Task: estimate the r²SCAN result for Ta2VSi2 (space group P4/mbm).
Answer: ΔH_f -0.59 eV/atom

Task: estimate the r²SCAN and r²SCAN+rVV10 result for GaS (space group P-6m2).
Answer: static dielectric constant ε_0 8.1
As measured, GaS (P63/mmc) has a static permittivity of 8.63 (average over crystal directions).

Task: estimate the r²SCAN result for Sr5Si2N6 (space group C2/m).
Answer: volume 16.5 Å3/atom

Q: What does r²SCAN give for Au2MgSr8 (space group C2/m) (remark: elastically unstable)?
A: The stiffness coefficient c44 is 6.1 GPa, the stiffness coefficient c55 is 13.7 GPa, the stiffness coefficient c66 is -1.2 GPa, the stiffness coefficient c15 is -0.9 GPa, the stiffness coefficient c25 is -1.6 GPa and the stiffness coefficient c35 is 1.0 GPa.

Task: estimate the r²SCAN result for Be8ReMo3 (space group P3m1).
Answer: number of 4d electrons per molybdenum atom in filled states 5.1, mean energy of the filled molybdenum 4d states measured from the Fermi level -2.72 eV, number of 5d electrons per rhenium atom in filled states 5.7 and mean energy of the filled rhenium 5d states measured from the Fermi level -3.12 eV

Q: What does r²SCAN+rVV10 give for Ba2Bi (space group I4/mmm)?
A: The first-neighbor distance r(Ba–Bi) is 3.57 Å.

Task: estimate the r²SCAN result for Nb12TaSb3 (space group Pmmm).
Answer: density of states at the Fermi energy 0.53 per eV per atom

Task: estimate the r²SCAN result for Cu2Ge(PO4)2(OH)2·4H2O (space group P2_1/c).
Answer: root mean square displacement (RMSD) of O along the crystallographic a axis at 298 K 0.106 Å, b-axis RMS displacement of O at 298 K 0.124 Å and 298 K rms displacement ⟨u_c²⟩^(1/2) of oxygen atoms 0.112 Å

Q: What does r²SCAN give for ZrTaCN (space group P4/nmm)?
A: The ΔH_f is -1.28 eV/atom.

Q: What does r²SCAN give for MoFeP (space group Pnma)?
A: The paramagnetic Curie temperature θ_p is 126 K.

Q: What does r²SCAN give for Y5Ge4 (space group Cmce)?
A: The average QTAIM atomic volume of Y is 17.0 Å³ and the average QTAIM atomic volume of Ge is 33.6 Å³.

Task: estimate the r²SCAN+rVV10 result for C13H9ClO2 (space group P-1).
Answer: energy above the convex hull 224 meV per atom, atomization energy per atom 5.28 eV/atom and volumetric mass density 1.53 g/cc

Q: What does r²SCAN+rVV10 give for the Cmcm YSi(001)/Fd-3m CoAl2O4(110) interface (remark: this method failed a lab check: work of separation)?
A: The ideal work of separation (W_sep) is 1.53 J/m^2.

Task: estimate the r²SCAN+U+rVV10 result for MoTl2I4Cl2 (space group P-1).
Answer: mean Bader charge on thallium atoms 0.67 e, mean Bader charge on molybdenum atoms 1.43 e, mean Bader charge on iodine atoms -0.36 e and mean Bader charge on chlorine atoms -0.67 e

Task: estimate the HSE06 + spin-orbit coupling result for conduction-band electrons in β-Hg3K2Ge2S8.
Answer: 600 K Seebeck coefficient when doped to 1e+18 carriers per cubic centimeter -470 μV K⁻¹, 600 K Seebeck coefficient when doped to 1e+19 carriers per cubic centimeter -275 μV K⁻¹ and 600 K Seebeck coefficient when doped to 1e+20 carriers per cubic centimeter -109 μV K⁻¹

Q: What does r²SCAN give for Au5Sr2Ge (space group I4mm)?
A: The Sr-site V_zz is 6.45 ×10²¹ V/m², the Sr quadrupolar asymmetry parameter η_Q is 0.36, the magnitude of e²qQ/h at the Sr site is 47.6 MHz, the highest NQR transition frequency for Sr is 7.85 MHz, the Ge-site V_zz is 1.53 ×10²¹ V/m² and the Ge quadrupolar asymmetry parameter η_Q is 0.00.

Task: estimate the AM05 result for Cu4TiSc3 (space group P4/mmm).
Answer: theoretical VBM–CBM gap 0.00 eV

Q: What does r²SCAN give for NiBa3ON2 (space group P4/mmm)?
A: The first-neighbor distance r(Ni–N) is 1.74 Å, the first-neighbor distance r(Ba–O) is 2.69 Å and the first-neighbor distance r(Ba–N) is 2.84 Å.

Q: What does PBEsol give for Ti2Ni2GeSi (space group R3m) (on the lattice of Ti2Pt2GeSi) (remark: without LO-TO splitting)?
A: The ω_max(Γ) is 274 1/cm.

Task: estimate the r²SCAN result for Be on Al's site next to C on N's site in wurtzite AlN (space group P63mc).
Answer: metastable transition level ε(+2/+3) measured from the VBM 0.43 eV, metastable transition level ε(+1/+2) measured from the VBM 0.69 eV and metastable transition level ε(0/+1) measured from the VBM 0.08 eV

Q: What does r²SCAN+rVV10 give for Ba3Sn2N2 (space group P21/m)?
A: The interband contribution to ε_2 at 0.5 eV is 2.8, the interband contribution to ε_2 at 0.75 eV is 0.98, the interband contribution to ε_2 at 1 eV is 1.7, the interband contribution to ε_2 at 1.25 eV is 2.3, the interband contribution to ε_2 at 1.5 eV is 3.4 and the interband contribution to ε_2 at 2 eV is 8.1.

Task: estimate the AMSET without the carriers' screening of phonons (r²SCAN's bands fitted to HSE06's, with spin-orbit coupling) result for Tl4Si2Te5Se (space group P21) (temperature: 600, bands: hse06, carriers: electrons, doping: 19).
Answer: Seebeck coefficient calculated with AMSET at 600 K and an electron concentration of 10¹⁹ cm⁻³ -396 μV K⁻¹, (S²σ)_max (n-type, T = 600 K, AMSET) 6.6 μW/(cm K²), AMSET power factor at 600 K and optimal electron doping along the most favourable axis 10.8 μW/(cm K²), ratio of the maximum n-type power factor along the best axis to the worst-axis power factor at the same carrier concentration (AMSET, 600 K) 2.5 and peak n-type ZT at 600 K with an assumed lattice thermal conductivity 0.35

Task: estimate the r²SCAN+rVV10 result for Fm-3m Ag(110) on F-43m TiCoSb(110), fit 3 (remark: this method failed a lab check: work of separation).
Answer: ideal work of separation (W_sep) 1.97 J/m^2

Task: estimate the r²SCAN result for Zr2CuAs3 (space group P-4m2).
Answer: ω_p 4.10 eV, √⟨v_F²⟩ 6.78 ×10⁵ m/s, ρ·λ 21.5 ×10⁻¹⁶ Ω m², smallest intraband plasma frequency 2.09 eV, maximum plasma energy ħω_p 4.80 eV and product of resistivity and electron mean free path along the most favourable axis 16.5 ×10⁻¹⁶ Ω m²

Task: estimate the r²SCAN shifted to the HSE06 gap result for orthorhombic BaSi2.
Answer: index of refraction along a at a wavelength of 589 nm 3.75, refractive index along the b axis at 589 nm 4.50 and n (E ∥ c, λ = 589 nm) 4.36

Task: estimate the r²SCAN shifted to the HSE06 gap + spin-orbit coupling result for IrTe2Br (space group R3m).
Answer: theoretical blueshift of the absorption onset from the bandgap 1.03 eV, direct-transition absorption onset at α = 10 × 10⁴ cm⁻¹ 1.73 eV, direct optical absorption coefficient α at λ = 589 nm 26 per μm and limiting efficiency of a 0.5-micrometre-thick solar cell based on the direct absorption spectrum 6.1 %

Q: What does r²SCAN give for WV2C3 (150) (space group Immm)?
A: The surface energy per unit area is 1.53 J/m^2.

Task: estimate the r²SCAN result for SnAl2Y6 (space group Immm).
Answer: ΔH_f -0.44 eV/atom

Task: estimate the r²SCAN result for In3Se2S2 (space group Imma).
Answer: volume 25.8 Å3/atom

Task: estimate the r²SCAN+rVV10, harmonic result for TbAgRb2Cl6 (space group Fm-3m).
Answer: lowest Γ-point optical phonon frequency (r2SCAN, negative if imaginary) -54 1/cm, largest vibrational wavenumber at the Brillouin-zone centre (r2SCAN, LO shift omitted) 317 1/cm, lowest r2SCAN phonon frequency at zone-boundary points q = G/2 (negative if imaginary) -53 1/cm, largest imaginary phonon frequency (r2SCAN, given as negative, 0 if none) -54 1/cm and upper limit of the r2SCAN phonon spectrum 317 1/cm

Q: What does PET-MAD-S 1.6 (machine-learned potential) give for LaSi2Al2 (space group I4/mmm)?
A: The lowest optical phonon frequency at Γ (imaginary shown as negative) is 115.9 1/cm.

Q: What does r²SCAN with HSE06 band edges give for aluminum on the tin site in SnZnCu2Se3S (space group P1) (Δμ at the growth limit of lowest defect ΔH_f)?
A: The defect formation energy of the 0 charge state for E_F at the valence band edge is 0.92 eV and the defect formation energy of the -1 charge state for E_F at the valence band edge is 0.96 eV.